{"compound": "PtAg6Au8", "space_group": "R-3", "method": "r2SCAN", "energy above hull [meV/atom]": 64, "cohesive energy [eV/atom]": 3.36, "states at Fermi level [per eV per atom]": 0.27, "unenhanced Sommerfeld coefficient [mJ/(mol K²)]": 9.8, "density [g/cm³]": 15.16, "formation energy with spin-orbit coupling [eV/atom]": -0.002}
{"compound": "CoNi", "space_group": "Cm", "method": "r2SCAN", "energy above hull [meV/atom]": 28, "cohesive energy [eV/atom]": 4.69, "states at Fermi level [per eV per atom]": 0.83, "unenhanced Sommerfeld coefficient [mJ/(mol K²)]": 3.92, "density [g/cm³]": 9.21}
{"compound": "orthorhombic ruthenium diboride (RuB2)", "experiment": "Sommerfeld coefficient 1.65 mJ/(mol K²) (from 0.085 to 3 K, from the heat capacity, on a polycrystal), density 7.567 g/cm³ (X-ray)", "method": "r2SCAN", "energy above hull [meV/atom]": 0.0, "cohesive energy [eV/atom]": 6.54, "states at Fermi level [per eV per atom]": 0.18, "unenhanced Sommerfeld coefficient [mJ/(mol K²)]": 1.29, "density [g/cm³]": 7.58}
{"compound": "Mg4ZrAu5", "space_group": "P4/mmm", "method": "r2SCAN", "energy above hull [meV/atom]": 18, "cohesive energy [eV/atom]": 3.57, "states at Fermi level [per eV per atom]": 0.33, "unenhanced Sommerfeld coefficient [mJ/(mol K²)]": 7.8, "density [g/cm³]": 10.85, "formation energy with spin-orbit coupling [eV/atom]": -0.617}
{"compound": "ScTiCo", "space_group": "P4/nmm", "method": "r2SCAN", "energy above hull [meV/atom]": 140, "cohesive energy [eV/atom]": 4.61, "states at Fermi level [per eV per atom]": 1.39, "unenhanced Sommerfeld coefficient [mJ/(mol K²)]": 9.87, "density [g/cm³]": 4.94}
{"compound": "Cr2NiIr2", "space_group": "C2/m", "method": "r2SCAN", "energy above hull [meV/atom]": 107, "cohesive energy [eV/atom]": 5.27, "states at Fermi level [per eV per atom]": 0.74, "unenhanced Sommerfeld coefficient [mJ/(mol K²)]": 8.70, "density [g/cm³]": 14.02, "formation energy with spin-orbit coupling [eV/atom]": -0.097}
{"compound": "MgGa8Al2", "space_group": "Cmmm", "method": "r2SCAN", "energy above hull [meV/atom]": 131, "cohesive energy [eV/atom]": 2.79, "states at Fermi level [per eV per atom]": 0.38, "unenhanced Sommerfeld coefficient [mJ/(mol K²)]": 9.8, "density [g/cm³]": 5.26}
{"compound": "Zr4Sb2AsP", "space_group": "P-3m1", "method": "r2SCAN", "energy above hull [meV/atom]": 2, "cohesive energy [eV/atom]": 5.47, "states at Fermi level [per eV per atom]": 0.27, "unenhanced Sommerfeld coefficient [mJ/(mol K²)]": 5.04, "density [g/cm³]": 6.79, "formation energy with spin-orbit coupling [eV/atom]": -1.213}
{"compound": "La3Fe2Ge2N3", "space_group": "I4/mmm", "method": "r2SCAN", "energy above hull [meV/atom]": 0.0, "cohesive energy [eV/atom]": 5.29, "states at Fermi level [per eV per atom]": 0.28, "unenhanced Sommerfeld coefficient [mJ/(mol K²)]": 6.5, "density [g/cm³]": 7.05}
{"compound": "Hf4ZrRh", "space_group": "P4/mmm", "method": "r2SCAN", "energy above hull [meV/atom]": 41, "cohesive energy [eV/atom]": 6.38, "states at Fermi level [per eV per atom]": 0.89, "unenhanced Sommerfeld coefficient [mJ/(mol K²)]": 12.66, "density [g/cm³]": 12.13, "formation energy with spin-orbit coupling [eV/atom]": -0.292}
{"compound": "CeNiGa", "space_group": "Pnma", "method": "r2SCAN", "energy above hull [meV/atom]": 26, "cohesive energy [eV/atom]": 4.40, "states at Fermi level [per eV per atom]": 1.18, "unenhanced Sommerfeld coefficient [mJ/(mol K²)]": 8.34, "density [g/cm³]": 8.11}
{"compound": "Sc2Ni2Sn", "space_group": "Cmmm", "method": "r2SCAN", "energy above hull [meV/atom]": 20, "cohesive energy [eV/atom]": 4.71, "states at Fermi level [per eV per atom]": 0.60, "unenhanced Sommerfeld coefficient [mJ/(mol K²)]": 7.05, "density [g/cm³]": 6.25, "formation energy with spin-orbit coupling [eV/atom]": -0.588}
{"compound": "Ca4IrCu", "space_group": "C2/c", "method": "r2SCAN", "energy above hull [meV/atom]": 39, "cohesive energy [eV/atom]": 3.44, "states at Fermi level [per eV per atom]": 0.51, "unenhanced Sommerfeld coefficient [mJ/(mol K²)]": 7.20, "density [g/cm³]": 4.13, "formation energy with spin-orbit coupling [eV/atom]": -0.200}
{"compound": "TiMnCoSn", "space_group": "F-43m", "method": "r2SCAN", "energy above hull [meV/atom]": 139, "cohesive energy [eV/atom]": 4.15, "states at Fermi level [per eV per atom]": 1.06, "unenhanced Sommerfeld coefficient [mJ/(mol K²)]": 9.96, "density [g/cm³]": 7.71, "formation energy with spin-orbit coupling [eV/atom]": -0.176}
{"compound": "Rh3SbTe", "space_group": "Pmc2_1", "method": "r2SCAN", "energy above hull [meV/atom]": 33, "cohesive energy [eV/atom]": 4.58, "states at Fermi level [per eV per atom]": 0.51, "unenhanced Sommerfeld coefficient [mJ/(mol K²)]": 5.95, "density [g/cm³]": 9.53, "formation energy with spin-orbit coupling [eV/atom]": -0.340}
{"compound": "Ti6FeCo", "space_group": "I4/mmm", "method": "r2SCAN", "energy above hull [meV/atom]": 48, "cohesive energy [eV/atom]": 4.80, "states at Fermi level [per eV per atom]": 1.02, "unenhanced Sommerfeld coefficient [mJ/(mol K²)]": 19.28, "density [g/cm³]": 5.49}
{"compound": "Ag6AuS4", "space_group": "Cm", "method": "r2SCAN", "energy above hull [meV/atom]": 58, "cohesive energy [eV/atom]": 3.02, "states at Fermi level [per eV per atom]": 0.57, "unenhanced Sommerfeld coefficient [mJ/(mol K²)]": 14.9, "density [g/cm³]": 7.21, "formation energy with spin-orbit coupling [eV/atom]": -0.068}
{"compound": "MoIrZn", "space_group": "P4mm", "method": "r2SCAN", "energy above hull [meV/atom]": 58, "cohesive energy [eV/atom]": 4.96, "states at Fermi level [per eV per atom]": 0.39, "unenhanced Sommerfeld coefficient [mJ/(mol K²)]": 2.73, "density [g/cm³]": 13.59, "formation energy with spin-orbit coupling [eV/atom]": -0.211}
{"compound": "Ba3Ag2Al7", "space_group": "R-3m", "method": "r2SCAN", "energy above hull [meV/atom]": 60, "cohesive energy [eV/atom]": 3.32, "states at Fermi level [per eV per atom]": 0.43, "unenhanced Sommerfeld coefficient [mJ/(mol K²)]": 12.1, "density [g/cm³]": 4.77}
{"compound": "Ba2Al7Sn", "space_group": "P-4m2", "method": "r2SCAN", "energy above hull [meV/atom]": 29, "cohesive energy [eV/atom]": 3.53, "states at Fermi level [per eV per atom]": 0.22, "unenhanced Sommerfeld coefficient [mJ/(mol K²)]": 5.3, "density [g/cm³]": 3.93, "formation energy with spin-orbit coupling [eV/atom]": -0.286}
{"compound": "PdCuGa2", "space_group": "P4/mmm", "method": "r2SCAN", "energy above hull [meV/atom]": 98, "cohesive energy [eV/atom]": 3.71, "states at Fermi level [per eV per atom]": 0.27, "unenhanced Sommerfeld coefficient [mJ/(mol K²)]": 2.56, "density [g/cm³]": 9.21}
{"compound": "Sc6Si2BiSe3", "space_group": "C2/m", "method": "r2SCAN", "energy above hull [meV/atom]": 57, "cohesive energy [eV/atom]": 4.93, "states at Fermi level [per eV per atom]": 0.24, "unenhanced Sommerfeld coefficient [mJ/(mol K²)]": 6.7, "density [g/cm³]": 4.91, "formation energy with spin-orbit coupling [eV/atom]": -1.313}
{"compound": "La4GaC", "space_group": "Cmc21", "method": "r2SCAN", "energy above hull [meV/atom]": 70, "cohesive energy [eV/atom]": 4.65, "states at Fermi level [per eV per atom]": 0.67, "unenhanced Sommerfeld coefficient [mJ/(mol K²)]": 9.54, "density [g/cm³]": 6.18}
{"compound": "Hf6FeSb2", "space_group": "P-62m", "method": "r2SCAN", "energy above hull [meV/atom]": 0.0, "cohesive energy [eV/atom]": 5.77, "states at Fermi level [per eV per atom]": 0.54, "unenhanced Sommerfeld coefficient [mJ/(mol K²)]": 11.52, "density [g/cm³]": 12.29, "formation energy with spin-orbit coupling [eV/atom]": -0.445}
{"compound": "Zr2Cr4Zn3C3", "space_group": "C2/c", "method": "r2SCAN", "energy above hull [meV/atom]": 34, "cohesive energy [eV/atom]": 4.73, "states at Fermi level [per eV per atom]": 0.41, "unenhanced Sommerfeld coefficient [mJ/(mol K²)]": 11.5, "density [g/cm³]": 6.83}
{"compound": "BaAg12", "space_group": "I4/mmm", "method": "r2SCAN", "energy above hull [meV/atom]": 19, "cohesive energy [eV/atom]": 2.87, "states at Fermi level [per eV per atom]": 0.27, "unenhanced Sommerfeld coefficient [mJ/(mol K²)]": 8.3, "density [g/cm³]": 9.22}
{"compound": "SrAu2In2", "space_group": "P4/nmm", "method": "r2SCAN", "energy above hull [meV/atom]": 25, "cohesive energy [eV/atom]": 3.30, "states at Fermi level [per eV per atom]": 0.43, "unenhanced Sommerfeld coefficient [mJ/(mol K²)]": 5.05, "density [g/cm³]": 9.44, "formation energy with spin-orbit coupling [eV/atom]": -0.628}
{"compound": "CrMn", "space_group": "Pm-3m", "method": "r2SCAN", "energy above hull [meV/atom]": 23, "cohesive energy [eV/atom]": 3.34, "states at Fermi level [per eV per atom]": 0.66, "unenhanced Sommerfeld coefficient [mJ/(mol K²)]": 3.14, "density [g/cm³]": 6.30}
{"compound": "Ra2MgReO6", "space_group": "Fm-3m", "method": "r2SCAN", "energy above hull [meV/atom]": 0.0, "cohesive energy [eV/atom]": 5.53, "states at Fermi level [per eV per atom]": 0.37, "unenhanced Sommerfeld coefficient [mJ/(mol K²)]": 8.7, "density [g/cm³]": 9.09, "formation energy with spin-orbit coupling [eV/atom]": -2.603}
{"compound": "Ni2PdCu6", "space_group": "P-6m2", "method": "r2SCAN", "energy above hull [meV/atom]": 120, "cohesive energy [eV/atom]": 4.01, "states at Fermi level [per eV per atom]": 0.47, "unenhanced Sommerfeld coefficient [mJ/(mol K²)]": 9.99, "density [g/cm³]": 9.43}
{"compound": "CaRh6Sb4", "space_group": "P-6m2", "method": "r2SCAN", "energy above hull [meV/atom]": 0.0, "cohesive energy [eV/atom]": 4.70, "states at Fermi level [per eV per atom]": 0.49, "unenhanced Sommerfeld coefficient [mJ/(mol K²)]": 12.8, "density [g/cm³]": 9.54, "formation energy with spin-orbit coupling [eV/atom]": -0.605}
{"compound": "Pt2SnSe3", "space_group": "P-3m1", "method": "r2SCAN", "energy above hull [meV/atom]": 121, "cohesive energy [eV/atom]": 4.13, "states at Fermi level [per eV per atom]": 0.49, "unenhanced Sommerfeld coefficient [mJ/(mol K²)]": 6.84, "density [g/cm³]": 9.56, "formation energy with spin-orbit coupling [eV/atom]": -0.412}